Measured properties

| formula | unit cell volume, experimental |
|---|---|
| Ba3B3Pb2ClO9 (C2221, Z = 4, 296 K, diffraction) | 1201 Å³, or 16.68 Å³ per atom |
| PH3O4 (P212121, 64 atoms per cell, 295 K, diffraction) | 535.6 Å³, or 8.37 Å³ per atom |
| ReH16C6Br6N4O4 (P-1, Z = 1, 120 K, diffraction) | 481.3 Å³, or 13.01 Å³ per atom |
| Rb2SnBr6 (Fm-3m, Z = 4) | 1205 Å³, or 33.46 Å³ per atom |